How well do first-principles methods describe fcc Cu?

### Band gap
| source | value | notes |
|---|---|---|
| HSE12 | 0.00 eV | calculated |
| HSE03 | 0.00 eV | calculated |
| DFT (r2SCAN) | 0.00 eV | calculated |
| PBEsol+D3 | 0.00 eV | calculated |
| DFT (PBEsol) | 0.00 eV | calculated |
| vdW-DF2 | 0.00 eV | calculated |
| PBEsol+D3(BJ) | 0.00 eV | calculated |
| DFT (PBE) | 0.00 eV | calculated |
| PBE+SOC | 0.00 eV | calculated |
| hybrid DFT (HSE06) | 0.00 eV | calculated |
| HLE17 | 0.00 eV | calculated |
| MS0 | 0.00 eV | calculated |
| optB88-vdW | 0.00 eV | calculated |
| DFT (LDA) | 0.00 eV | calculated |
| expt. | 0 eV | a metal, no gap |

### Young's modulus
| source | value | notes |
|---|---|---|
| DFT (r2SCAN) | 154.2 GPa | calculated |
| BLYP | 99.9 GPa | calculated |
| r²SCAN+D4 | 162 GPa | calculated |
| r²SCAN+rVV10 | 162 GPa | calculated |
| GFN1-xTB (tight binding) | 50.51 GPa | calculated |
| AM05 | 161.3 GPa | calculated |
| ADP (force field) | 128.9 GPa | calculated |
| DFT (LDA) | 173 GPa | calculated |
| MACE-MPA-0 (machine-learned potential) | 122.9 GPa | calculated |
| WC | 152 GPa | calculated |
| revTPSS | 178.1 GPa | calculated |
| SCAN | 158 GPa | calculated |
| DFT (PBE) | 135.3 GPa | calculated |
| PW91 | 131.3 GPa | calculated |
| expt. | 125 GPa | fcc |

### Lattice constant a
| source | value | notes |
|---|---|---|
| r²SCAN+rVV10 | 3.561 Å | calculated |
| DFT (LDA) | 3.519 Å | calculated |
| r²SCAN0 | 3.596 Å | calculated |
| SCAN | 3.564 Å | calculated |
| RPBE | 3.672 Å | calculated |
| DFT (PBEsol) | 3.567 Å | calculated |
| revPBE | 3.66 Å | calculated |
| optB86b-vdW | 3.601 Å | calculated |
| AM05 | 3.564 Å | calculated |
| r²SCAN+D4 | 3.56 Å | calculated |
| revPBE+D3 | 3.529 Å | calculated |
| DFT (PBE) | 3.634 Å | calculated |
| hybrid DFT (HSE06) | 3.632 Å | calculated |
| DFT (r2SCAN) | 3.579 Å | calculated |
| expt. | 3.61 Å | fcc, 298 K |
| expt. | 3.615 Å | fcc |
| expt. | 3.615 Å | face-centered cubic, 300 K |
| expt. | 3.608 Å | - |

### Entropy at 300 K
| source | value | notes |
|---|---|---|
| DFT (LDA) | 30.72 J/(K mol Cu) | calculated |
| DFT (PBE) | 33.23 J/(K mol Cu) | calculated |
| DFT (PBEsol) | 31.28 J/(K mol Cu) | calculated |
| DFT (r2SCAN) | 31.7 J/(K mol Cu) | calculated |
| PET-OMAD-S (machine-learned potential) | 31.74 J/(K mol Cu) | calculated |
| expt. | 33.32 J/(mol K) | standard entropy, 298 K |
| expt. | 33.15 J/(mol K) | standard entropy, native copper, 298 K |

### Grüneisen parameter at 300 K
| source | value | notes |
|---|---|---|
| PET-OMAD-S (machine-learned potential) | 2.081 | calculated |
| DFT (PBE) | 2.062 | calculated |
| DFT (LDA) | 2.049 | calculated |
| first-order quasi-harmonic phonons in HSE06 (with r²SCAN's k-mesh correction) | 2.04 | calculated |
| r²SCAN, quasi-harmonic to first order | 2.05 | calculated |
| DFT (PBEsol) | 2.033 | calculated |
| DFT (r2SCAN) | 2.027 | calculated |
| expt. | 2 | 295 K, from tabulated expansion |
| expt. | 1.96 | derived from expansion, compressibility and heat capacity |

### Plasma energy
| source | value | notes |
|---|---|---|
| LDA (VWN) | 9.142 eV | calculated |
| r²SCAN, from the Fermi surface | 9.25 eV | calculated |
| revPBE | 9.078 eV | calculated |
| r²SCAN+rVV10 | 9.3 eV | calculated |
| DFT (LDA) | 9.319 eV | calculated |
| TPSS | 9.131 eV | calculated |
| DFT (r2SCAN) | 9.262 eV | calculated |
| MS0 | 9.221 eV | calculated |
| LAK | 9.095 eV | calculated |
| DFT (PBEsol) | 9.082 eV | calculated |
| BLYP | 9.076 eV | calculated |
| r²SCAN+D3(BJ)-ATM | 9.317 eV | calculated |
| DFT (PBE) | 8.932 eV | calculated |
| r²SCAN+D3(BJ) | 9.37 eV | calculated |
| expt. | 8.8 eV | Drude fit to optical data |
| expt. | 9.3 eV | bulk |
| expt. | 8.7 eV | Drude fit with constant interband permittivity |